## NaInS₂ (R3̄m)
HSE06+D3 results
cell volume per atom: 19.8 Å3/atom
measured: volume 20.76 Å³/atom (diffraction)

## ordered Te₄I₀.₅Br₀.₅ (P1)
r²SCAN+rVV10 results
cell volume per atom: 35.2 Å3/atom